r2SCAN+rVV10 run on C₂H₈Li₂N₈O₈ (C2/c) finished: S_vib at 50 K = 28 J/(mol K), S_vib at 100 K = 95 J/(mol K), S_vib at 200 K = 238 J/(mol K), S_vib at 298 K = 361 J/(mol K), S_vib at 600 K = 664 J/(mol K), S_vib at 1000 K = 941 J/(mol K)
r2SCAN+U run on Cs₂VF₄ (cesium vanadium fluoride) (I4/mmm) finished: S_vib at 50 K = 30.8 J/(mol K), S_vib at 100 K = 83.3 J/(mol K), S_vib at 200 K = 170.1 J/(mol K), S_vib at 298 K = 231.7 J/(mol K), S_vib at 600 K = 347.9 J/(mol K), S_vib at 1000 K = 435.4 J/(mol K)
r2SCAN+rVV10 run on AlAsO₃ (R-3) finished: S_vib at 50 K = 4.0 J/(mol K), S_vib at 100 K = 14.0 J/(mol K), S_vib at 200 K = 43.0 J/(mol K), S_vib at 298 K = 72.5 J/(mol K), S_vib at 600 K = 143.0 J/(mol K), S_vib at 1000 K = 202.5 J/(mol K)
r2SCAN run on CsTcO4 (Pnma) finished: S_vib at 50 K = 45.6 J/(mol K), S_vib at 100 K = 91.2 J/(mol K), S_vib at 200 K = 152.4 J/(mol K), S_vib at 298 K = 195.6 J/(mol K), S_vib at 600 K = 283.8 J/(mol K), S_vib at 1000 K = 355.8 J/(mol K)
r2SCAN+rVV10 run on La₂GeI₂ (P-3m1) finished: S_vib at 50 K = 41.0 J/(mol K), S_vib at 100 K = 102.5 J/(mol K), S_vib at 200 K = 180.5 J/(mol K), S_vib at 298 K = 229.0 J/(mol K), S_vib at 600 K = 315.0 J/(mol K), S_vib at 1000 K = 378.5 J/(mol K)
r2SCAN run on Pb2ZrTiO6 (P4mm) finished: S_vib at 50 K = 37 J/(mol K), S_vib at 100 K = 92 J/(mol K), S_vib at 200 K = 189 J/(mol K), S_vib at 298 K = 265 J/(mol K), S_vib at 600 K = 420 J/(mol K), S_vib at 1000 K = 543 J/(mol K)
r2SCAN run on Bi2MgZrO6 (R3) finished: S_vib at 50 K = 26 J/(mol K), S_vib at 100 K = 72 J/(mol K), S_vib at 200 K = 163 J/(mol K), S_vib at 298 K = 237 J/(mol K), S_vib at 600 K = 393 J/(mol K), S_vib at 1000 K = 516 J/(mol K)
r2SCAN+U run on 2H-CuFeO₂ (P6₃/mmc) finished: S_vib at 50 K = 7.6 J/(mol K), S_vib at 100 K = 25.2 J/(mol K), S_vib at 200 K = 59.2 J/(mol K), S_vib at 298 K = 88.0 J/(mol K), S_vib at 600 K = 148.8 J/(mol K), S_vib at 1000 K = 197.6 J/(mol K) [experiment: CuFeO2 (hexagonal): standard entropy = 88.9 J/(mol K) (298 K)]
r2SCAN+rVV10 run on NaB(OH)₄ (P2₁/c) finished: S_vib at 50 K = 8 J/(mol K), S_vib at 100 K = 29 J/(mol K), S_vib at 200 K = 75 J/(mol K), S_vib at 298 K = 117 J/(mol K), S_vib at 600 K = 222 J/(mol K), S_vib at 1000 K = 319 J/(mol K) [experiment: NaB(OH)4 (P-1): standard entropy = 37 cal/(mol K) (298 K)]
r2SCAN+rVV10 run on KMnSb (potassium manganese antimonide) (P4/nmm) finished: S_vib at 50 K = 16.2 J/(mol K), S_vib at 100 K = 47.4 J/(mol K), S_vib at 200 K = 92.1 J/(mol K), S_vib at 298 K = 120.6 J/(mol K), S_vib at 600 K = 171.9 J/(mol K), S_vib at 1000 K = 210.0 J/(mol K)
r2SCAN+U run on CaFe₂Sb₂(PO₄)₆ (R-3) finished: S_vib at 50 K = 35 J/(mol K), S_vib at 100 K = 130 J/(mol K), S_vib at 200 K = 354 J/(mol K), S_vib at 298 K = 553 J/(mol K), S_vib at 600 K = 1018 J/(mol K), S_vib at 1000 K = 1421 J/(mol K)
r2SCAN run on CaMgSe2 (R-3m) finished: S_vib at 50 K = 11.6 J/(mol K), S_vib at 100 K = 44.4 J/(mol K), S_vib at 200 K = 99.2 J/(mol K), S_vib at 298 K = 136.0 J/(mol K), S_vib at 600 K = 203.6 J/(mol K), S_vib at 1000 K = 254.4 J/(mol K)
r2SCAN run on podlesnoite (BaCa₂(CO₃)₂F₂) finished: S_vib at 50 K = 18 J/(mol K), S_vib at 100 K = 72 J/(mol K), S_vib at 200 K = 181 J/(mol K), S_vib at 298 K = 264 J/(mol K), S_vib at 600 K = 442 J/(mol K), S_vib at 1000 K = 593 J/(mol K)
r2SCAN run on Gd2Mo3O12 (C2/c) finished: S_vib at 50 K = 32 J/(mol K), S_vib at 100 K = 104 J/(mol K), S_vib at 200 K = 246 J/(mol K), S_vib at 298 K = 360 J/(mol K), S_vib at 600 K = 609 J/(mol K), S_vib at 1000 K = 813 J/(mol K)
r2SCAN run on BaNb₂O₆ (barium niobium oxide) (Pbam) finished: S_vib at 50 K = 18.0 J/(mol K), S_vib at 100 K = 54.9 J/(mol K), S_vib at 200 K = 131.4 J/(mol K), S_vib at 298 K = 194.4 J/(mol K), S_vib at 600 K = 330.3 J/(mol K), S_vib at 1000 K = 440.1 J/(mol K)
r2SCAN run on orthorhombic KSCN finished: S_vib at 50 K = 16.8 J/(mol K), S_vib at 100 K = 47.6 J/(mol K), S_vib at 200 K = 90.8 J/(mol K), S_vib at 298 K = 120.4 J/(mol K), S_vib at 600 K = 178.8 J/(mol K), S_vib at 1000 K = 225.6 J/(mol K) [experiment: standard entropy = 124.3 J/(mol K) (298.15 K, evaluated compilation)]
r2SCAN run on Li2Ta4O11 (R-3c) finished: S_vib at 50 K = 22 J/(mol K), S_vib at 100 K = 82 J/(mol K), S_vib at 200 K = 214 J/(mol K), S_vib at 298 K = 328 J/(mol K), S_vib at 600 K = 580 J/(mol K), S_vib at 1000 K = 785 J/(mol K)
r2SCAN run on Sr3ZnPtO6 (R-3c) finished: S_vib at 50 K = 19 J/(mol K), S_vib at 100 K = 75 J/(mol K), S_vib at 200 K = 183 J/(mol K), S_vib at 298 K = 267 J/(mol K), S_vib at 600 K = 440 J/(mol K), S_vib at 1000 K = 575 J/(mol K)
r2SCAN+rVV10 run on Sr3Ca3As4P2 (P-62m) finished: S_vib at 50 K = 41 J/(mol K), S_vib at 100 K = 142 J/(mol K), S_vib at 200 K = 305 J/(mol K), S_vib at 298 K = 415 J/(mol K), S_vib at 600 K = 618 J/(mol K), S_vib at 1000 K = 770 J/(mol K)
r2SCAN run on SrRh2(P2O7)2 (P-1) finished: S_vib at 100 K = 82 J/(mol K), S_vib at 200 K = 212 J/(mol K), S_vib at 298 K = 330 J/(mol K), S_vib at 600 K = 605 J/(mol K), S_vib at 1000 K = 846 J/(mol K)
r2SCAN run on BaCuF₄ (barium copper fluoride) (Cmc2₁) finished: S_vib at 50 K = 18.0 J/(mol K), S_vib at 100 K = 57.0 J/(mol K), S_vib at 200 K = 126.0 J/(mol K), S_vib at 298 K = 176.4 J/(mol K), S_vib at 600 K = 274.8 J/(mol K), S_vib at 1000 K = 349.8 J/(mol K)
r2SCAN+U+rVV10 run on CoMoTeO₆ (P2₁2₁2) finished: S_vib at 50 K = 15.3 J/(mol K), S_vib at 100 K = 53.1 J/(mol K), S_vib at 200 K = 129.6 J/(mol K), S_vib at 298 K = 191.7 J/(mol K), S_vib at 600 K = 324.9 J/(mol K), S_vib at 1000 K = 433.8 J/(mol K)
r2SCAN+U run on Co₂InSnO₆ (cobalt indium tin oxide) (R3) finished: S_vib at 50 K = 8 J/(mol K), S_vib at 100 K = 37 J/(mol K), S_vib at 200 K = 109 J/(mol K), S_vib at 298 K = 176 J/(mol K), S_vib at 600 K = 325 J/(mol K), S_vib at 1000 K = 446 J/(mol K)
r2SCAN+U run on CaFeTi(PO₄)₃ (R3c) finished: S_vib at 50 K = 18 J/(mol K), S_vib at 100 K = 72 J/(mol K), S_vib at 200 K = 193 J/(mol K), S_vib at 298 K = 297 J/(mol K), S_vib at 600 K = 538 J/(mol K), S_vib at 1000 K = 747 J/(mol K)
r2SCAN+U run on Cr₂UO₆ (chromium uranium oxide) (P-31m) finished: S_vib at 50 K = 6.3 J/(mol K), S_vib at 100 K = 27.9 J/(mol K), S_vib at 200 K = 90.9 J/(mol K), S_vib at 298 K = 150.3 J/(mol K), S_vib at 600 K = 284.4 J/(mol K), S_vib at 1000 K = 394.2 J/(mol K)
r2SCAN run on AmAsO₄ (I4₁/a) finished: S_vib at 50 K = 10.2 J/(mol K), S_vib at 100 K = 34.2 J/(mol K), S_vib at 200 K = 82.2 J/(mol K), S_vib at 298 K = 122.4 J/(mol K), S_vib at 600 K = 210.6 J/(mol K), S_vib at 1000 K = 282.6 J/(mol K)
r2SCAN+rVV10 run on C₂H₃KS₃ (P2₁/c) finished: S_vib at 50 K = 34.2 J/(mol K), S_vib at 100 K = 81.0 J/(mol K), S_vib at 200 K = 149.4 J/(mol K), S_vib at 298 K = 198.9 J/(mol K), S_vib at 600 K = 305.1 J/(mol K), S_vib at 1000 K = 396.9 J/(mol K)
r2SCAN run on Li2SrSnS4 (I-42m) finished: S_vib at 50 K = 24.0 J/(mol K), S_vib at 100 K = 75.2 J/(mol K), S_vib at 200 K = 168.0 J/(mol K), S_vib at 298 K = 235.2 J/(mol K), S_vib at 600 K = 367.2 J/(mol K), S_vib at 1000 K = 467.2 J/(mol K)
r2SCAN run on HoTiSi (holmium titanium silicide) (P4/nmm) finished: S_vib at 50 K = 8.1 J/(mol K), S_vib at 100 K = 28.5 J/(mol K), S_vib at 200 K = 65.4 J/(mol K), S_vib at 298 K = 91.5 J/(mol K), S_vib at 600 K = 141.6 J/(mol K), S_vib at 1000 K = 179.4 J/(mol K)
r2SCAN+U run on FeAlTeO₆ (P-31c) finished: S_vib at 50 K = 3.6 J/(mol K), S_vib at 100 K = 20.7 J/(mol K), S_vib at 200 K = 73.8 J/(mol K), S_vib at 298 K = 126.9 J/(mol K), S_vib at 600 K = 254.7 J/(mol K), S_vib at 1000 K = 362.7 J/(mol K)
r2SCAN+rVV10 run on YAlC (yttrium aluminum carbide) (Cmcm) finished: S_vib at 50 K = 2.4 J/(mol K), S_vib at 100 K = 13.2 J/(mol K), S_vib at 200 K = 38.7 J/(mol K), S_vib at 298 K = 60.6 J/(mol K), S_vib at 600 K = 106.8 J/(mol K), S_vib at 1000 K = 143.7 J/(mol K)
r2SCAN run on Rh2O3(II)-type Al₂O₃ finished: S_vib at 50 K = 0.5 J/(mol K), S_vib at 100 K = 4.5 J/(mol K), S_vib at 200 K = 26.0 J/(mol K), S_vib at 298 K = 52.0 J/(mol K), S_vib at 600 K = 120.0 J/(mol K), S_vib at 1000 K = 179.0 J/(mol K) [experiment: Al2O3 (phase not stated): standard entropy = 50.9 J/(mol K) (298 K)]